First-principles data

Calculations on kyawthuite (bismuth antimonate) with G0W0 from r2SCAN (with r2SCAN's spin-orbit coupling added) yield a computed minimum direct band gap (G0W0+SOC) of 4.45 eV and a smallest vertical gap minus band gap by single-shot GW including spin-orbit effects of 0.04 eV.
With DFT (r2SCAN), we obtain for AuGeS (#31) an enthalpy of formation of -0.1 eV/atom.
With DFT (r2SCAN), we obtain for La₂H₂TeSe (#164) an electron density-of-states effective mass of 0.41 mₑ, an effective conduction band density of states (300 K) of 6.6e+18 per cm³, an energy offset of the second conduction band from the first of 0.40 eV, an effective hole mass of 1.9 mₑ, a hole DOS mass mdh of 3.6 mₑ and a Nv at room temperature of 1.7e+20 per cm³.
With DFT (r2SCAN), we obtain for K₃Au₅In (#74) an Au 5d partial density of states at the Fermi level per eV per Au atom of 0.080, an In 5s partial density of states at the Fermi level per eV per In atom of 0.068 and an In 5p partial density of states at the Fermi level per eV per In atom of 0.34.
Calculations on Cu2AgAu8 (Cmmm) with DFT (r2SCAN) yield a shortest Cu–Cu bond length of 2.44 Å, a minimum Cu–Au interatomic distance of 2.54 Å, a shortest Au–Au bond length of 2.73 Å and a minimum Ag–Au interatomic distance of 2.77 Å.
With vdW-DF2, we obtain for IrPt (#141) a bulk elastic modulus of 213 GPa. As measured, Ir0.5Pt0.5 (fcc solid solution, Fm-3m) has a bulk modulus of 321 GPa (300 K, synchrotron XRD in diamond anvil cell).
Calculations on CsH₃Se₂O₈ (#14) with DFT (r2SCAN) yield an average QTAIM atomic volume of Cs of 36.9 Å^3, an average QTAIM atomic volume of H of 1.4 Å^3, an average QTAIM atomic volume of Se of 8.8 Å^3 and an average QTAIM atomic volume of O of 18.5 Å^3.
Calculations on As–S glass (59 at.% As and 41 at.% S) with r2SCAN+D3 (remark: a learned potential made the glass) yield a formation energy per atom of 0.000 eV/atom.
With hybrid DFT (HSE06), we obtain for cubic GaAs (111)B on top of cubic GaP (111)A, coincidence cell 4 (remark: not checked against measurements) a valence band step from GaP to GaAs of 0.66 eV.
With DFT (r2SCAN), we obtain for ordered In₀.₅Ga₀.₅N (#166) (6 GPa) (remark: doubtful: the pseudopotential, basis or grid may have caused an error) a lowest ω_opt(Γ) (< 0 if imaginary) of 132.6 cm-1.
With DFT (r2SCAN), we obtain for Hf₆PdCu (#139) an EFG Vzz (Pd) of -3.03 ×10²¹ V/m², an EFG asymmetry parameter η at the Pd site of 0.00, an unsigned quadrupole coupling constant (QCC) of Pd of 48.3 MHz, a highest Pd NQR frequency of 14.5 MHz, an EFG Vzz (Cu) of -3.24 ×10²¹ V/m² and an EFG asymmetry parameter η at the Cu site of 0.00.
Calculations on L12 ScPd₃ with DFT (r2SCAN) yield a density of states at the Fermi level of 0.59 per eV per atom.